Computed values

Ce5Sn3 (space group P63/mcm) was studied in DFT (r2SCAN), where its theoretical band gap equals 0.00 eV.
Within DFT (r2SCAN), CCo6Ge2 (space group P4/mmm, #123) is found to have an interband ε2 (3 eV) of 15 and an interband ε2 (5 eV) of 11.
BePtSi (space group Pnma, #62) was studied in DFT (r2SCAN), where its colour CIELAB (L*) equals 75, its colour CIELAB (a*) equals -2, its colour CIELAB (b*) equals 2 and its colour CIELAB (C*) equals 3.
The (114) surface of Au6InAl2 (space group I4/mmm) was studied in r2SCAN+rVV10, where its work function equals 4.74 eV.
Within DFT (r2SCAN), FHMgO (space group Pnma, #62) (calculated at 300 K) is found to have a frequency below which heat is carried (50%) of 115 cm-1 and a frequency below which heat is carried (90%) of 266 cm-1.
Within hybrid DFT (HSE06), a F interstitial in a-W25O75 (mean value for the sites sampled) (remark: this method missed its lab check; a learned potential made the glass) is found to have a vertical level above valence band (charge 0 to -1) of 2.91 eV and a vertical level below conduction band (charge 0 to -1) of 0.85 eV.
Al4LaLuNi2 (space group Amm2, #38) was studied in DFT (r2SCAN), where its permittivity at 633 nm (ε1) equals 1.6 and its permittivity at 633 nm (ε2) equals 22.
Pb5Se6Sr (space group C2/m, #12) was studied in r2SCAN+rVV10, where its nearest neighbours (Pb–Se) equals 3.07 Å and its nearest neighbours (Sr–Se) equals 3.09 Å.
Within DFT (PBEsol), TiRuRhIn (space group F-43m) is found to have a lowest optical phonon at the zone centre (negative if imaginary) of 203.6 cm⁻¹.
Mn2Cu4InSn (space group R-3m) was studied in DFT (r2SCAN), where its states at the Fermi level equals 0.25 per eV per atom.
A complex of an In vacancy defect and a Hf dopant on an In site in GaInO4Zn (space group P2/m, #10) (alloy in an ordered configuration) was studied in hybrid DFT (HSE06) (remark: the host may rearrange around Hf_In–v_In(+1); Hf_In–v_In can rearrange into a lower defect; the host may rearrange around v_In(0)), where its binding energy (positive if they attract) (Fermi level at the valence band's top) equals 0.66 eV.
A Se vacancy defect in AgGaSSe (space group I212121, #24) (optimal growth conditions for forming the defect) was studied in r2SCAN with HSE06 band edges, where its formation energy with Fermi level at valence band top (charge +2) equals 0.43 eV, its formation energy with Fermi level at valence band top (charge +1) equals 1.81 eV, its formation energy with Fermi level at valence band top (charge 0) equals 1.69 eV, its formation energy with Fermi level at valence band top (charge -1) equals 3.13 eV and its formation energy with Fermi level at valence band top (charge -2) equals 4.95 eV.
CoMn2 (space group Imma, #74) was studied in DFT (r2SCAN), where its mean Bader charge (Mn) equals 0.22 e and its mean Bader charge (Co) equals -0.45 e.
Within HSE06 + SOC, AsGa3SeTe2 (space group Cm, #8) is found to have a undoped conductivity over relaxation time (900 K) of 0.0018 ×10¹⁸ per Ω m s.
Within PBEsol+DMFT, AlAs3Ni4 (space group P-6m2, #187) is found to have a theoretical band gap of 0.00 eV.
A Ru interstitial in O6Pb2TiZr (space group R3m, #160) was studied in DD-RSH-CAM (remark: further charges may be stable), where its emission width at 300 K (hole capture at charge +1) equals 0.49 eV.
Within DFT (r2SCAN), cubic O3Y2 is found to have a volume of 14.9 Å³/atom. Experiment gives O3Y2 (Ia-3) a volume of 15.07 Å³/atom (298 K, diffraction).
Within DFT (r2SCAN), MnN4Sr3 (space group P1, #1) is found to have a density of 4.70 g/cm³.
O2Pu2S (space group P-3m1, #164) was studied in DFT (r2SCAN), where its density equals 10.18 g/cm³, its energy above competing phases equals -80 meV/atom and its cohesive energy equals 6.15 eV/atom. In experiments on it, the density is 9.95 g/cm³ (X-ray).
AuPb4Pt2 (space group R-3m, #166) was studied in DFT (r2SCAN), where its bulk modulus equals 83 GPa.
Within HSE06 + SOC, conduction electrons in Al2La6S14Si (space group P3, #143) is found to have a Seebeck coefficient at 300 K (doping 1e+18 per cm³) of -520 μV/K, a Seebeck coefficient at 300 K (doping 1e+19 per cm³) of -324 μV/K, a Seebeck coefficient at 300 K (doping 1e+20 per cm³) of -145 μV/K and a Seebeck coefficient at 300 K (doping 1e+21 per cm³) of -21 μV/K.
ClO8PaS2 (space group P-3m1, #164) was studied in DFT (r2SCAN), where its energy above hull equals 0.0 meV/atom, its cohesive energy equals 4.99 eV/atom, its density equals 4.39 g/cm³ and its formation energy with spin-orbit coupling equals -1.973 eV/atom.
BrLa3N2 (space group P63/mmc, #194) was studied in DFT (r2SCAN), where its interband ε2 (0.5 eV) equals 19, its interband ε2 (0.75 eV) equals 19, its interband ε2 (1 eV) equals 18, its interband ε2 (1.25 eV) equals 16, its interband ε2 (1.5 eV) equals 7.8 and its interband ε2 (2 eV) equals 2.1.
Cu3F12LaLi4 (space group Im-3, #204) was studied in hybrid DFT (HSE06), where its sizes of the largest moments within atomic spheres (Cu) equals 0.57 μB.